Benchmark for NiO (Fm-3m)

Longitudinal speed of sound. Calculations give 6.67 km/s with AM05, 7.21 km/s with r²SCAN+D4, 6.74 km/s with vdW-DF-cx, 6.7 km/s with rev-vdW-DF2, 7.25 km/s with r²SCAN+U, 7.21 km/s with r²SCAN+rVV10, 6.47 km/s with revPBE, 6.42 km/s with RPBE, 6.77 km/s with PBEsol, 6.91 km/s with LDA, 6.382 km/s with PET-MAD-S 1.6 (machine-learned potential), 6.6 km/s with PBE, 6.7 km/s with rVV10 and 7.15 km/s with r2SCAN. Experiment gives 6.6 km/s (293 K) and 6.58 km/s (298 K).

C44. Calculations give 93.3 GPa with HSE06, 67.6 GPa with vdW-DF2, 54.1 GPa with vdW-DF-cx, 61.1 GPa with optB88-vdW, 94.1 GPa with B3LYP, 86.4 GPa with PBE+U, 93.3 GPa with PBE0, 58.7 GPa with RPBE, 81.6 GPa with r2SCAN, 92.4 GPa with r²SCANh, 93.1 GPa with HSEsol, 58.5 GPa with revPBE, 53.3 GPa with PBEsol and 56.6 GPa with optB86b-vdW. In the lab it is 109.5 GPa (single crystal, 300 K, smoothed values from one set of single-crystal measurements), 105 GPa (298 K, ultrasonic) and 110 GPa.

TO phonon. Calculations give 396 cm⁻¹ with r²SCAN+rVV10, 371 cm⁻¹ with LDA, 385 cm⁻¹ with r2SCAN, 325 cm⁻¹ with BEEF-vdW, 348 cm⁻¹ with B3LYP, 336 cm⁻¹ with rVV10, 314 cm⁻¹ with revPBE, 404 cm⁻¹ with HSEsol, 330 cm⁻¹ with PBE, 381 cm⁻¹ with HSE06, 381 cm⁻¹ with PBE0, 308 cm⁻¹ with RPBE, 357 cm⁻¹ with PBEsol and 389 cm⁻¹ with revTPSS. In the lab it is 401 cm⁻¹ (298 K, infrared absorption).

Néel temperature. Calculations give 434 K with r²SCAN linear response, Monte Carlo. Measurements give 525 K (NaCl type), 523 K, 520 K (bulk) and 523.15 K.

Poisson's ratio. Calculations give 0.287 with r²SCANh, 0.33 with PBE, 0.255 with MACE-MPA-0 (machine-learned potential), 0.299 with r2SCAN, 0.315 with BLYP, 0.333 with optB86b-vdW, 0.283 with HSE06, 0.284 with PBE0, 0.347 with PBEsol, 0.363 with LDA, 0.332 with rev-vdW-DF2, 0.301 with r²SCAN+rVV10, 0.352 with AM05 and 0.303 with vdW-DF2. In the lab it is 0.28 (single crystal, 298 K).

Electronic dielectric constant. Calculations give 5.34 with r²SCAN+U with independent particles and r²SCAN+U's gap, 5.05 with PBE0, 5.8 with PBEsol+U, 5.57 with PBE+U, 22.3 with PBEsol, 5.34 with r²SCAN+U with independent particles and r²SCAN+U's gap, on the r²SCAN+U structure, 5.57 with B3LYP, 4.78 with r²SCAN+U shifted to the HSE06 gap, 4.78 with r²SCAN+U with independent particles and HSE06's gap, on the r²SCAN+U structure, 38 with LDA, 15.4 with revPBE, 5.11 with HSE06, 16.4 with BLYP and 16.9 with PBE. Measurements give 5.7 (experimental column of Table I), 5.25 (at room temperature, by infrared reflectivity, on a single crystal), 5.4 and 5.43.

Band gap. Calculations give 5.24 eV with PBE0, 4.54 eV with HSE06, 5.66 eV with HISS, on the r²SCAN+U structure, 9.64 eV with LC-ωPBE, on the r²SCAN+U structure, 0.00 eV with LDA (VWN), 0.00 eV with revTPSS, 4.47 eV with HSE06, on the r²SCAN+U structure, 5.90 eV with r²SCAN0, 0.94 eV with PBE, 2.82 eV with LAK, on the r²SCAN+U structure, 0.73 eV with PBEsol, 2.36 eV with r²SCAN+rVV10, 2.37 eV with r2SCAN and 5.00 eV with r²SCAN+DMFT at 600 K, paramagnetic, on the r²SCAN+U structure. In the lab it is 4.0 eV (NaCl type, approximate experimental value) and 4.3 eV (rocksalt (cubic)).

Lattice constant a. Calculations give 4.228 Å with BEEF-vdW, 4.111 Å with PBEsol, 4.224 Å with rVV10, 4.153 Å with r²SCAN+D4, 4.175 Å with PBE0, 4.175 Å with HSE06, 4.15 Å with r²SCAN+rVV10, 4.164 Å with r2SCAN, 4.183 Å with optB88-vdW, 4.158 Å with r²SCAN0, 4.137 Å with vdW-DF-cx, 4.213 Å with PBE, 4.061 Å with LDA and 4.241 Å with RPBE. Measurements give 4.17 Å (cubic, 273 K), 4.18 Å (NaCl type, phase in directionally solidified NiO-Gd2O3 eutectic, X-ray diffraction) and 4.173 Å (NaCl type (B1)).

Heat capacity at 300 K. Calculations give 41.6 J/(K mol NiO) with r²SCAN, quasi-harmonic to first order, at constant pressure, with the electrons' part, if any, 41 J/(K mol NiO) with r²SCAN+U, quasi-harmonic to first order, at constant pressure, with the electrons' part, if any, 41 J/(K mol NiO) with r²SCAN+U and 41 J/(K mol NiO) with a learned potential, quasi-harmonic to first order, at constant pressure, on a structure that the potential relaxed and DFT didn't. Measurements give 44.31 J/(mol K) (heat capacity, 298 K).

Volume. Calculations give 8.72 Å³/atom with AM05, 9.45 Å³/atom with BEEF-vdW, 8.37 Å³/atom with LDA, 9.1 Å³/atom with HSE06, 9.22 Å³/atom with PBE, 9.09 Å³/atom with PBE0, 9.417 Å³/atom with SevenNet-l3i5 (machine-learned potential), 9.42 Å³/atom with rVV10, 9.02 Å³/atom with r2SCAN, 8.681 Å³/atom with PBEsol, 8.98 Å³/atom with optB86b-vdW, 8.79 Å³/atom with HSEsol, 9.59 Å³/atom with MACE-MPA-0 (machine-learned potential) and 8.93 Å³/atom with r²SCAN+rVV10. Experiment gives 9.08 Å³/atom (diffraction).